DFT results

Mg₂₄Dy₅ (I4̄3m, no. 217) | r²SCAN, Reuss's bound at 300 K | r2SCAN Reuss-averaged bulk modulus at room temperature: 39.3 GPa
ZnCa₂N₂ (I4/mmm, no. 139), Ca_Zn | DD-RSH-CAM | E(+/0) - E_VBM: 0.48 eV | E_CBM - E(+/0): 1.62 eV | E(0/-) - E_VBM: 1.96 eV | E_CBM - E(0/-): 0.14 eV
Tb2Tl (Pmmn) | r²SCAN | spectral reflectance R(λ) at 450 nm: 45 % | spectral reflectance R(λ) at 550 nm: 48 % | spectral reflectance R(λ) at 633 nm: 51 % | spectral reflectance R(λ) at 650 nm: 52 %
CrGeOS (Amm2) | r²SCAN+rVV10 | energy cost of exfoliation per unit area (ΔE_exf): 32.0 meV Å⁻² | exfoliation energy: 68 meV per atom | monolayer DOS at E_F: 0.25 per eV per atom | vacuum level difference between the two sides of the monolayer: 1.77 eV | monolayer thickness t (top to bottom atomic plane): 4.36 Å
Nb2ZnC (P63/mmc) | r²SCAN | Fermi-level density of states: 0.30 per eV per atom
Sr3Rh7Sn2 (R-3m) | r²SCAN | real part of the relative permittivity at 633 nm: -8.4 | ε_2 at 633 nm: 20
Zr6GaBi (Pm-3) | r²SCAN | net magnetization: 0.2 μ_B/atom
PbSr₂O₄ (Pbam, no. 55) | r²SCAN | ΔE_f: -2.3 eV/atom [measured: formation enthalpy -1565 kJ/mol, or -2.317 eV/atom (powder, 298.15 K, isoperibol solution calorimetry in 6M HCl)]